First-principles data

Crystal, Space group, Functional, Result, lab value
Ca₂MnCl₆, Pnnm, r2SCAN+U+rVV10, "effective mass of holes in the b direction 3.5 m_e; m*h,a 6.7 m_e", -
Ba2GeF8, C2/m, r2SCAN, effective hole mass along a direction 5° from the a axis 2.8 m_e; hole effective mass at 5° from the normal to the ab plane 20 m_e, -
Zn₂CrSbO₆, P2₁/m, r2SCAN+U, effective hole mass mh parallel to [101̄] 3.7 m_e; hole mass along an axis tilted 2° from [101] 5.2 m_e; effective mass of holes in the b direction 5.6 m_e, -
KBPO4F, Cc, r2SCAN, effective mass of holes in the b direction 20 m_e; effective hole mass along a direction 9° from the a axis 39 m_e, -
ZrS₃, Cmcm, r2SCAN+rVV10, "effective mass of holes in the c direction 0.89 m_e; m*h,a 2.8 m_e", "ZrS3 (P21/m): hole mass = 0.87 m_e (along b, nano-ARPES), hole mass = 0.49 m_e (along a, nano-ARPES)"
Y2Mo4O15, P21/c, r2SCAN, "m*h,a 6.4 m_e; effective mass of holes in the b direction 14 m_e; mh* (⊥ ab plane) 37 m_e", -
Na₄Cr₃UO₁₄, P1̄, r2SCAN, effective hole mass mh parallel to [101̄] 4.1 m_e, -
MnSbO₄, Cmmm, r2SCAN+U, "effective mass of holes in the b direction 1.9 m_e; m*h,a 6.1 m_e; effective mass of holes in the c direction 8.2 m_e", -
Cd2SiF8, C2/m, r2SCAN, effective mass of holes in the c direction 1.0 m_e; effective hole mass mh along the reciprocal axis a* 32 m_e, -
PbVO₂(PO₄), P2₁/c, r2SCAN, effective mass of holes in the b direction 1.6 m_e; effective hole mass along a direction 2° from the a axis 2.7 m_e; hole effective mass at 2° from the normal to the ab plane 5.4 m_e, -
RbLiNpTe₃, Cmcm, r2SCAN+rVV10, "effective mass of holes in the b direction 1.9 m_e; m*h,a 2.6 m_e; effective mass of holes in the c direction 3.0 m_e", -
BiInS, Pnma, r2SCAN+rVV10, "effective mass of holes in the b direction 0.12 m_e; effective mass of holes in the c direction 1.5 m_e; m*h,a 43 m_e", -
chalcopyrite LiInSe₂, -, r2SCAN+rVV10, hole effective mass in the ab plane 0.96 m_e; effective mass of holes in the c direction 0.89 m_e, -
K2PbZrS4, P2/m, r2SCAN+rVV10, effective hole mass along a direction 4° from the a axis 0.24 m_e; effective mass of holes in the b direction 0.45 m_e; hole effective mass at 4° from the normal to the ab plane 2.2 m_e, -
C4H16B2N2, P-1, r2SCAN+rVV10, hole mass along an axis tilted 9° from [011] 0.73 m_e; hole mass along an axis tilted 5° from [011̄] 1.6 m_e; hole effective mass at 3° from the normal to the bc plane 3.4 m_e, -
TlThBr₅, Immm, r2SCAN+rVV10, "effective mass of holes in the c direction 0.45 m_e; m*h,a 0.75 m_e; effective mass of holes in the b direction 9.9 m_e", -